monoclinic AuNi3Sn3 [Cm]; r2SCAN+rVV10 (remark: doubtful: it includes the strain energy of another functional's geometry); formation energy from the elements -0.1 eV/atom
hexagonal PdNi5 [P-6m2]; DFT-r2SCAN; formation energy from the elements 0.1 eV/atom
rhombohedral Sc4Au3In [R-3m]; DFT-r2SCAN; formation energy from the elements -0.8 eV/atom
CsCl-type TlBr [Pm-3m]; PET-MAD (a learned potential that was trained on r2SCAN), at its own relaxed structure and not DFT's; formation energy from the elements -1.0 eV/atom [measured: formation enthalpy = -173.2 kJ/mol (298.15 K)]
Zr6RuO [P-1]; DFT-r2SCAN; formation energy from the elements -0.9 eV/atom
Sr2LuTaO6 [P21/c]; DFT-r2SCAN; formation energy from the elements -3.5 eV/atom
trigonal Pt2AgGa2 [P-3m1]; DFT-HSE06; formation energy from the elements -0.5 eV/atom
spinel ZnSc2S4; DFT (LDA); formation energy from the elements -1.7 eV/atom
rhombohedral NiAu2Bi4 [R-3m]; r2SCAN+rVV10; formation energy from the elements 0.0 eV/atom
monoclinic Y2MnCrO6 [P21/c]; r2SCAN+U; formation energy from the elements -3.1 eV/atom
1T-GeS2 [P-3m1]; optB86b-vdW; formation energy from the elements -0.3 eV/atom [measured: GeS2 (P21/c): formation enthalpy = -125 kJ/mol (at 298 K, by fluorine bomb calorimetry)]
Co2Al2S5 [Pm]; r2SCAN+rVV10; formation energy from the elements -0.9 eV/atom